Simulation summary

jeppeite (K$_{2}$Ti$_{6}$O$_{13}$) (C2/m)
functional: DFT (r2SCAN)
bulk/shear modulus ratio: 2.14
v$_{l}$: 7.62 km s⁻¹
transverse acoustic velocity: 4.09 km s⁻¹
average speed of sound: 4.57 km s⁻¹
Debye temperature: 583 K
κ$_{min}$: 1.6 W/(m K)

triclinic ordered Si$_{0.75}$Ge$_{0.25}$S$_{1.5}$Se$_{0.5}$ (P1)
functional: DFT (r2SCAN)
remark: doubtful: it includes the strain energy of another functional's geometry
alloy formation enthalpy from the Cm parent compounds Si$_{2}$S$_{3}$Se and Ge$_{2}$S$_{3}$Se: 2.866 meV/atom

monoclinic Sr$_{2}$Si$_{2}$Se$_{5}$ (P2$_{1}$/c), P at the Se position, on the 4e position, fractional coordinates 0.09, 0.08, 0.94
functional: r2SCAN+rVV10 with HSE06 band edges
unpaired electron number in the q = +1 state: 0.00
unpaired electron number in the q = 0 state: 1
unpaired electron number in the q = -1 state: 0.00

Mg3Al2Si3O12 (Ia-3d), Sc on Mg's site
functional: r2SCAN with HSE06 band edges
unpaired electron number in the q = +1 state: 0.00
unpaired electron number in the q = 0 state: 1

monoclinic Cs$_{3}$NdAc$_{2}$Se$_{6}$ (C2/m)
functional: r2SCAN+rVV10
remark: 4f levels left out
E$_{hull}$: 5 meV/atom
crystallographic density D$_{x}$: 5.52 g/cm³
formation energy with SOC: -2.061 eV atom⁻¹

Mg2ScBiO6 (R3)
functional: hybrid DFT (HSE06)
volume: 11 Å^3/atom

PtCuZn3 (C2/c)
functional: DFT (r2SCAN)
color coordinate L*: 83
a* value: 4
b* value: 9
chroma C*: 10

orthorhombic Mo$_{2}$Ir$_{2}$PtB$_{5}$ (Imm2)
functional: DFT (r2SCAN)
formation enthalpy: -0.4 eV atom⁻¹

P4$_{2}$/mnm titanium dioxide (110) with a Fm-3m yttrium dihydride (110) overlayer
functional: r2SCAN+rVV10
remark: this method failed a lab check: work of separation
work of separation: 1.80 J/m^2

2H-CuInO2 (P63/mmc)
functional: HSE06+SOC
conductivity-to-relaxation-time ratio (undoped, a direction, 900 K): 0.00050 ×10¹⁸ per Ω m s
undoped electrical conductivity over relaxation time along the c axis at 900 K: 0.00036 ×10¹⁸ per Ω m s

rhombohedral Sb2Te3 (R-3m)
functional: optB86b-vdW
effective isotropic shear modulus μ: 22.1 GPa
polycrystalline Young's modulus E: 54.7 GPa
isotropic Poisson's ratio: 0.239
second-order elastic constant C$_{11}$: 75.5 GPa
second-order elastic constant C$_{12}$: 18.4 GPa
second-order elastic constant C$_{13}$: 23.9 GPa
measured: shear modulus = 18 GPa (polycrystal, 300 K, resonant ultrasound), Young's modulus = 45 GPa (polycrystal, 300 K, resonant ultrasound)

monoclinic BaNiN$_{3}$ (C2/m), holes in the valence band
functional: HSE06+SOC
Seebeck coefficient (1e+18 cm⁻³ doping, 600 K): 747 μV K⁻¹
Seebeck coefficient (1e+19 cm⁻³ doping, 600 K): 548 μV K⁻¹
Seebeck coefficient (1e+20 cm⁻³ doping, 600 K): 351 μV K⁻¹
Seebeck coefficient (1e+21 cm⁻³ doping, 600 K): 160 μV K⁻¹